Calculated properties

At the r2SCAN + SOC level, hole transport in plattnerite (PbO₂) (remark: The undoped crystal's own electrons and holes change the coefficient by 10 μV/K or more up to 10²⁰ per cm³ at 300 K, up to 10²¹ at 600 K and up to 10²¹ at 900 K, and the second set's often at heavier doping and lower temperature too. Those values, of which some even have their sign reversed, hang on the overlap, and on giving electrons and holes the same relaxation time. r2SCAN can close a real gap. HSE06 gives these bands a gap of 0.07 eV) shows a maximum S²σ/τ at room temperature of 13 ×10¹⁰ W/(m K² s), a maximum S²σ/τ at 600 K of 32 ×10¹⁰ W/(m K² s) and a maximum S²σ/τ at 900 K of 27 ×10¹⁰ W/(m K² s).
At the r²SCAN level, Zr3Si3N8 (space group R3) shows a volume of 11.8 A^3/atom.
At the HSE level, P substituting for Sb in La2CuSbS5 (space group Ima2) (1 in 4) shows a ΔE_sub of 0.28 eV.
According to MS2, C15 ZrV2 (space group Fd-3m) has a volume of 16.4 A^3/atom. In experiments on ZrV2 (Fd-3m), the volume is 17.23 Å³/atom (diffraction).
At the r2SCAN+rVV10 level, CsIO₃ (space group R3m) shows an E_form of -1.09 eV/atom. In the lab, CsIO3 (phase not stated) shows a formation enthalpy of -526.3 kJ/mol (298 K).
At the GGA-PBEsol level, YTi₂InC (space group P4/mmm) shows a volume of 17.4 A^3/atom.
At the r2SCAN+U level, MnSeO₄ (space group Cmcm) (at T = 300 K) shows a κL along a of 5.6 W/m·K, a κ_lat (b axis) of 3.6 W/m·K and a LTC along the c-axis of 4.2 W/m·K.
At the r²SCAN level, Cr₂GaC (space group P6₃/mmc) shows a root-mean-square displacement of Cr along one axis at 298 K of 0.061 Å, a root-mean-square displacement of Ga along one axis at 298 K of 0.084 Å and a root-mean-square displacement of C along one axis at 298 K of 0.066 Å.
According to r²SCAN, Sr4In3Ge (space group Pmm2) has a √⟨v_F²⟩ of 3.03 10⁵ m/s, a plasma frequency for light polarized along a of 1.35 eV, a b-axis plasma frequency of 1.93 eV and an ωp,c of 0.48 eV.
At the PET-OMAD-S (machine-learned potential) level, Zr₄IrGa (space group I422) shows a VRH shear modulus G of 23.08 GPa, an aggregate Young's modulus Y (VRH) of 64.99 GPa, an elastic constant C11 of 153.3 GPa, an elastic constant C12 of 123.2 GPa, an elastic constant C13 of 93.59 GPa and an elastic constant C33 of 139.1 GPa.
According to r2SCAN shifted to the HSE06 gap, NaGaS₂ (space group I4̄2d) has a refractive index for 589 nm light polarised normal to the c axis of 2.20 and a refractive index at 589 nm for light polarized along c of 2.14.
At the r²SCAN level, MgTa₅Ru₆ (space group Immm) shows a density of electronic states at εF of 0.79 per eV per atom.
According to r2SCAN+rVV10, TlSrSBr (space group R3m) has a conduction-band effective mass of 1.60 m₀.
According to r2SCAN+D3(BJ)-ATM, a neutral Ca-on-La antisite defect (Ca_La) (site 1 of 2) in CaLa₂Se₄ (space group P2/m) (28-atom supercell, referenced to the pure elements) (remark: doubtful: it includes the strain energy of another functional's geometry) has an E_form of 2.12 eV.
At the r2SCAN+rVV10 level, TlPbNdBr₆ (space group P3̄1c) shows a basal-plane hole effective mass of 0.89 m₀ and a c-axis hole effective mass of 1.3 m₀.
At the r²SCAN level, Sr₂CuO₃ (space group Immm) (remark: without LO-TO splitting) shows a top zone-centre optical mode of 523 cm⁻¹.
At the r2SCAN + SOC level, hole transport in IrSb₂ (space group P2₁/c) (remark: The undoped crystal's own electrons and holes change the coefficient by 10 μV/K or more up to 10¹⁸ per cm³ at 600 K and up to 10¹⁹ at 900 K, and the second set's often at heavier doping and lower temperature too. Those values hang on the gap, and on giving electrons and holes the same relaxation time. HSE06 gives these bands a gap of 0.81 eV) shows a thermopower at 900 K for a doping level of 1e+18 cm⁻³ of 141 μV K⁻¹, a thermopower at 900 K for a doping level of 1e+19 cm⁻³ of 293 μV K⁻¹, a thermopower at 900 K for a doping level of 1e+20 cm⁻³ of 286 μV K⁻¹ and a thermopower at 900 K for a doping level of 1e+21 cm⁻³ of 124 μV K⁻¹.
According to r2SCAN+U, EuNiF₅ (space group C2/c) has a stiffness matrix element C11 of 177 GPa, a stiffness matrix element C12 of 18.0 GPa, a stiffness matrix element C13 of 56.7 GPa, a stiffness matrix element C22 of 140 GPa, a stiffness matrix element C23 of 64.2 GPa and a stiffness matrix element C33 of 128 GPa.
At the LDA level, AgRhCu₃ (space group P2/m) shows an electronic DOS in a window of about ±0.4 eV centered on the Fermi energy of 0.659 states/eV per atom.
According to r²SCAN, LiMgPb₂ (space group P4/mmm) has an unscreened Drude plasma frequency ħω_p of 8.84 eV, a minimum principal-axis bare plasma energy ħω_p,min of 8.77 eV, a lowest-energy plasmon of 3.02 eV, a width of the transparent window on the high-energy side of the plasmon of 0.00 eV, a plasmonic figure of merit −ε′/ε″ at 633 nm of 6.5 and a solar energy absorption of an opaque layer of 12 %.
At the HSE level, the Hf 4f7/2 XPS peak of Ba₄HfO₆ (space group R3̄c) shows a core-level-to-VBM binding energy difference of 13.20 eV.
At the r²SCAN level, Pd₈PtCu₂ (space group C2/m) shows a density of electronic states at εF of 1.24 per eV per atom.
According to HSE, Cs3(SeO4)2 (space group C2) has a theoretical energy band gap of 2.16 eV.
According to r2SCAN + SOC, Ti₆NbZn (space group P4/mmm) has a magnetic polarization J (spin only) of 0.31 T.
According to r2SCAN+rVV10, Ba₂SrIn₂Sb₄ (space group C2/m) has a N_5d(EF) of Ba in states/(eV·Ba atom) of 0.045, a N_4d(EF) of Sr in states/(eV·Sr atom) of 0.022, a N_5s(EF) of In in states/(eV·In atom) of 0.081, a N_5p(EF) of In in states/(eV·In atom) of 0.048, a N_5s(EF) of Sb in states/(eV·Sb atom) of 0.008 and a N_5p(EF) of Sb in states/(eV·Sb atom) of 0.099.
At the r2SCAN+rVV10 level, PBr₇ (space group Pnma) shows a volume of 32.1 A^3/atom. As measured, PBr7 (Pnma) has a volume of 34.08 Å³/atom (diffraction).
At the r²SCAN level, Ag₂Se (space group Cmcm) shows a selenium electric field gradient (Vzz) of -2.49 ×10²¹ V/m² and a (Vxx − Vyy)/Vzz at the Se site of 0.59.
At the r²SCAN level, AuZn₃Ga (space group P2₁) shows an E_form of -0.05 eV/atom.
At the r²SCAN level, the (110) Mn₅GeB₂ surface (space group I4/mcm) (2 Mn termination above Mn₂Ge₂) shows a work function φ of 4.35 eV.
At the r²SCAN level, Sr₂Ti₂O₅ (space group P4/mmm) shows a shortest Ti–O distance of 1.95 Å and a shortest Sr–O distance of 2.64 Å.
At the derived from G0W0@HSE06 level, Cs4TeS5 (space group P21/m) (start: HSE06) shows a ΔEg (G₀W₀ − HSE06) of 1.29 eV.
According to r²SCAN, ZnB₂O₄ (space group I4̄2d) has a net magnetization of 0.00 Bohr magnetons per atom.